Q: What magnetic order has been measured for DyPtSn (P-62m, collinear, by neutron diffraction, at low temperature)?
A: antiferromagnetic.

Task: give the experimental result for CrOCl (P21/m, monoclinic low-temperature phase).
Answer: magnetic order antiferromagnetic

Q: What magnetic order has been measured for CaCuGe2O6 (P21/c, with a spin-singlet ground state, down to 4.2 K, by magnetic susceptibility)?
A: none.

Task: give the experimental result for Be13Np (Fm-3c, helical, k = (0, 0, 1/3)).
Answer: magnetic order antiferromagnetic

Q: What magnetic order has been measured for Cr2CuTe4 (Fd-3m, of the Cr moments, for Cr)?
A: ferromagnetic.

Q: What magnetic order has been measured for Mn2As (P4/nmm)?
A: antiferromagnetic.

Task: give the experimental result for Co3B (Pnma, at 5 K, by SQUID magnetometry, on nanoparticles).
Answer: magnetic order ferromagnetic

Q: What magnetic order has been measured for CaNi2P2 (I4/mmm)?
A: none.

Task: give the experimental result for NiBiO3 (P-1, on a polycrystal).
Answer: magnetic order antiferromagnetic

Task: give the experimental result for CoTa2O6 (P42/mnm, with k = (±1/4, 1/4, 1/4), by neutron diffraction, at low temperature).
Answer: magnetic order antiferromagnetic